First-principles data

Q: What does MACE-MPA-0 (machine-learned potential) give for Sn₃Al₃Fe₄Mn₂ [Imm2]?
A: The bulk modulus B is 95 GPa.

Task: estimate the r2SCAN+rVV10 result for Zn₂Bi₆Te₄Se₂S₅ [P-3m1].
Answer: bulk modulus B 35 GPa

Task: estimate the PBEsol result for ordered Sc₀.₅In₀.₂₅Al₀.₂₅N [P3m1].
Answer: bulk modulus B 148 GPa

Task: estimate the r2SCAN+U result for Ni₇GeO₁₂ [R3].
Answer: bulk modulus B 214 GPa

Task: estimate the PBEsol result for Tl₂Ho₅Sb₂ [Cmce].
Answer: bulk modulus B 70 GPa

Task: estimate the r²SCAN result for UBe13 [Fm-3c].
Answer: bulk modulus B 115 GPa
In experiments on it, the bulk modulus is 108 GPa (298 K, diamond-anvil X-ray diffraction).

Task: estimate the PET-MAD-S 1.6 (machine-learned potential) result for Ir4Zn3In3 [P2/m].
Answer: bulk modulus B 140 GPa

Q: What does r²SCAN give for calcium scandate [Fd-3m]?
A: The bulk modulus B is 145 GPa.

Q: What does vdW-DF2 give for ScZr2 [I4/mmm]?
A: The bulk modulus B is 74 GPa.

Q: What does r²SCAN give for BaZnSb2 [Pnma]?
A: The bulk modulus B is 38 GPa.

Task: estimate the r2SCAN+U result for Co3(BO3)(PO4) [Cm].
Answer: bulk modulus B 108 GPa

Q: What does r2SCAN+U give for FeSmGe₂O₇ [P2₁/c]?
A: The bulk modulus B is 141 GPa.

Task: estimate the PBEsol result for BiAl₂SbO₈ [Cmmm].
Answer: bulk modulus B 199 GPa

Task: estimate the r²SCAN result for Ga₃NiCa₃Ge₂ [P-62m].
Answer: bulk modulus B 67 GPa

Task: estimate the r2SCAN+rVV10 result for ScNiSn [P-62m].
Answer: bulk modulus B 119 GPa

Task: estimate the PBEsol result for LaAu4Zn3 [P4/mmm].
Answer: bulk modulus B 95 GPa

Q: What does r²SCAN give for In₂Ti₆N [P-3m1]?
A: The bulk modulus B is 119 GPa.

Q: What does r2SCAN+rVV10 give for ordered Mg₀.₅Zn₀.₅Ag [Fm-3m]?
A: The bulk modulus B is 93 GPa.

Task: estimate the PBEsol result for Ti₆Si₂B [P-62m].
Answer: bulk modulus B 160 GPa

Q: What does r²SCAN give for IrOsRe₂ [P-6m2]?
A: The bulk modulus B is 406 GPa.

Task: estimate the HISS result for Cd3HgSeTe3 [R3m].
Answer: bulk modulus B 46 GPa

Q: What does r2SCAN+rVV10 give for KAl2(PO4)2F·4H2O [Pba2]?
A: The bulk modulus B is 61 GPa.

Q: What does r²SCAN give for La₂Ca₃Sb₃O₁₄ [C2/m]?
A: The bulk modulus B is 141 GPa.

Task: estimate the r²SCAN result for CoNi2PdN [P4/mmm].
Answer: bulk modulus B 218 GPa

Q: What does r²SCAN give for Cd₂Ba [Imma]?
A: The bulk modulus B is 30 GPa.

Q: What does r2SCAN+rVV10 give for Bi₂InNa₃ [P2₁/c]?
A: The bulk modulus B is 25 GPa.

Task: estimate the r²SCAN result for In₂Pd₂Mg₇ [Immm].
Answer: bulk modulus B 60 GPa

Task: estimate the RPBE result for C15 V₂Ta.
Answer: bulk modulus B 187 GPa
As measured, it has a bulk modulus of 194 GPa (resonant ultrasound spectroscopy).

Task: estimate the r²SCAN result for IrScB₄ [Pbam].
Answer: bulk modulus B 248 GPa

Q: What does r2SCAN+rVV10 give for BeKCl₃ [C2/m]?
A: The bulk modulus B is 19 GPa.

Task: estimate the r²SCAN result for ZnPt₂Sc [P4/mmm].
Answer: bulk modulus B 169 GPa

Q: What does r²SCAN give for SnAl₂InS₆ [C2/c]?
A: The bulk modulus B is 65 GPa.